Calculated properties

Formula; Symmetry; System; Method; Volume [Å³ per atom]; observed
Ga5AlN2P4; #156; ε_biax = +0.8% in the (11-20) plane; r2SCAN; 17.4; -
monoclinic BaBiO3; #12; -; r2SCAN; 16.6; volume 16.51 Å³/atom (diffraction)
Ag2In2Te3Se; #7; -; r2SCAN; 32.5; -
intermetallic Ir4HgGa3; #123; -; SCAN; 14.4; -
KNaMg2P2 (potassium sodium magnesium phosphide); #99; -; BEEF-vdW; 23.7; -
intermetallic W7Co6; #166; ε_biax = +1.2% in the (10-10) plane; PBEsol; 13.0; -
intermetallic V2WCr; #123; -; r2SCAN; 13.6; -
intermetallic Cr5Co6Ru; #65; -; r2SCAN; 11.7; -